First-principles data

GGA-PBEsol gives 33R-SiC (+3% biaxial strain in the (0001) plane) a lowest ω_opt(Γ) (< 0 if imaginary) of 81.99 cm-1, a one-third of the trace of the high-frequency dielectric tensor of 7.349, a direction-averaged n(0) of 2.711 and a birefringence Δn (n_e − n_o) of -0.005. In experiments on unstrained SiC (6-layer polytype, P63mc), the size of the birefringence is 0.043 (at 589 nm, Thibault's sodium-light value). In experiments on unstrained SiC (phase not stated), the refractive index is 2.65 (visible). In experiments on unstrained SiC (α), the electronic permittivity is 6.7 (from n squared). r²SCAN+rVV10 gives C₆H₉N₁₅O₄ [P1̄] a hole effective mass along a of 2.2 mₑ. HSE06 + SOC predicts that the interface of Si₀.₀₆₂₅Ge₀.₉₃₇₅ with In₀.₅Al₀.₅P, pseudomorphic on Ge(110) has a VBO (Si₀.₀₆₂₅Ge₀.₉₃₇₅ − In₀.₅Al₀.₅P) of 1.287 eV, a calculated energy gap of Si₀.₀₆₂₅Ge₀.₉₃₇₅ of 0.740 eV and a calculated energy gap of In₀.₅Al₀.₅P of 2.166 eV. r²SCAN gives A15 Cr (remark: metallic, and in good metals electrons carry most of the heat) a Wiedemann–Franz electronic thermal conductivity at 300 K of 34 W m-1 K-1, a ratio of bulk to shear moduli (K/G) of 2.22, a longitudinal wave velocity of 7.64 km s⁻¹, a sound velocity v_T (shear mode) of 4.05 km s⁻¹, an average sound speed v_avg of 4.53 km s⁻¹, a Debye temperature T_D of 598 K and a κ_L,min of 1.7 W m-1 K-1. Experimentally, Cr (A2 (bcc), Im-3m) has a transverse speed of sound of 3980 m/s (323 K). Experimentally, Cr (phase not stated) has a longitudinal speed of sound of 6608 m/s (isotropic, derived from tabulated elastic moduli) and a Debye temperature of 630 K (mostly from low-temperature calorimetry). r²SCAN+rVV10 gives Li₂SrOsCl₈ [P1̄] a ΔE_f of -1.65 eV per atom. r²SCAN gives La3GeSi [Pmmn] a magnetisation μ_0M of 0.076 T and a spin polarization of the density of states at the Fermi level of 32 %. r²SCAN predicts that Ho₂Au₂Sn [P4₂/mnm] has a ρλ product along the least favorable axis of 39.8 ×10⁻¹⁶ Ω m². r²SCAN+rVV10 gives Rb₄OCl₂ [I4̄2d] a ΔE_f of -1.76 eV per atom. r²SCAN shifted to the HSE06 gap predicts that Li₂PaUN₄ [I4̄m2] has a n_o(589 nm) of 2.78 and a refractive index along the c axis at 589 nm of 2.75. r²SCAN + SOC gives electrons as charge carriers in Sr₂AgSbO₆ [P2₁/c] (remark: The undoped crystal's own electrons and holes change the coefficient by 10 μV/K or more up to 10¹⁸ per cm³ at 900 K, and the second set's often at heavier doping and lower temperature too. Those values hang on the gap, and on giving electrons and holes the same relaxation time. r2SCAN usually makes a gap too narrow) a 600 K Seebeck coefficient when doped to 1e+18 carriers per cubic centimeter of -800 μV/K, a 600 K Seebeck coefficient when doped to 1e+19 carriers per cubic centimeter of -602 μV/K, a 600 K Seebeck coefficient when doped to 1e+20 carriers per cubic centimeter of -403 μV/K and a 600 K Seebeck coefficient when doped to 1e+21 carriers per cubic centimeter of -204 μV/K. r²SCAN predicts that the SrYAlTiO₆ (010) surface [Pc] (remark: perhaps lowered by a distortion) has a surface energy per unit area of 1.34 J/m². BLYP gives YGaF₆ [Fm3̄m] (remark: doubtful) a hole effective mass (harmonic mean over directions) of 3.663 mₑ. r²SCAN gives ε-Ag₃Sn [Pmmn] (at 300 K) a phonon frequency at which cumulative κ_lat reaches 50% of the total of 42 cm-1 and a phonon frequency at which cumulative κ_lat reaches 90% of the total of 102 cm-1. r²SCAN predicts that the Mg–Ta complex (Mg_Hf–Ta_Hf) in monoclinic HfO₂ [P2₁/c] has a metastable (−/0) CTL above the VBM of 0.16 eV. r²SCAN predicts that ZrNi [Pnma] has an optical dielectric constant (real part, 633 nm) of 1.1 and an ε_2 at 633 nm of 25. HSE predicts that Ga₂Sc₂AlN₅ [R3m] (at 3 GPa) has a calculated minimum direct energy gap of 2.554 eV. Boltzmann equation in r²SCAN+rVV10 gives chalcopyrite MgSnAs₂ a proportion of κ_L due to wave-like phonon tunnelling at 300 K (Boltzmann equation, r2SCAN) of 1.00 %, a κ_ph anisotropy ratio (max/min, 300 K, r2SCAN-BTE) of 1.05, a smallest principal value of the lattice thermal conductivity tensor at 300 K from the Boltzmann transport equation with r²SCAN of 12.89 W m-1 K-1, an average phonon broadening relative to mode frequency at 300 K from the BTE with the r2SCAN functional of 0.80 %, an orientation-averaged phonon thermal conductivity at 300 K from r²SCAN Boltzmann transport calculations of 13.09 W m-1 K-1 and an average κ_lat (r2SCAN+vdW, 300 K, grain size 20 nm) of 2.393 W m-1 K-1. r²SCAN + SOC gives Ba₈Bi₄O₁₇ [P1] (remark: The undoped crystal's own electrons and holes change the coefficient by 10 μV/K or more up to 10¹⁸ per cm³ at 900 K, and the second set's often at heavier doping and lower temperature too. Those values hang on the gap, and on giving electrons and holes the same relaxation time. r2SCAN usually makes a gap too narrow. HSE06 gives these bands a gap of 1.60 eV) an electrical conductivity per relaxation time σ/τ of the undoped material at 600 K of 0.00013 ×10¹⁸ per Ω m s and an electrical conductivity per relaxation time σ/τ of the undoped material at 900 K of 0.0072 ×10¹⁸ per Ω m s. OFR2 predicts that Ti₃Mo₅ [Cmmm] (remark: doubtful: it includes the strain energy of another functional's geometry) has a ΔE_f of -0.07 eV per atom. r²SCAN gives Cu₂MgSiSe₃S [Cm] (at 600 K) a phonon frequency at which cumulative κ_lat reaches 50% of the total of 31 cm-1 and a phonon frequency at which cumulative κ_lat reaches 90% of the total of 72 cm-1. r²SCAN predicts that BaNiPuS₃ [Cmcm] has an unscreened plasma frequency of 0.83 eV, an RMS Fermi velocity of 1.15 ×10⁵ m/s, a ρ·λ of 104 ×10⁻¹⁶ Ω m², a plasma frequency along the direction where it is lowest of 0.37 eV, a largest intraband plasma frequency of 1.21 eV and a product of resistivity and electron mean free path along the most favourable axis of 49.9 ×10⁻¹⁶ Ω m². r²SCAN predicts that KEr2CuSe4 [Cmcm] has a V_zz at the K nucleus of 0.65 ×10²¹ V/m², a K-site field-gradient asymmetry parameter of 0.14, a K NQCC (absolute value) of 0.941 MHz, a highest nuclear quadrupole resonance frequency of potassium of 0.472 MHz, a V_zz at the Cu nucleus of 2.65 ×10²¹ V/m² and a Cu-site field-gradient asymmetry parameter of 0.89. r²SCAN gives a neutral P-on-Co antisite (P_Co) in RhCoP [P4/nmm] (24-atom cell) a DOS near E_F (about ±0.4 eV) of 0.486 states/eV per atom. EAM (force field) predicts that θ-Al₂Cu (+1.2% biaxial strain in the (100) plane) has a cell volume per atom of 14.9 A^3/atom. Experiment gives unstrained Al2Cu (I4/mcm) a volume of 14.96 Å³/atom (diffraction).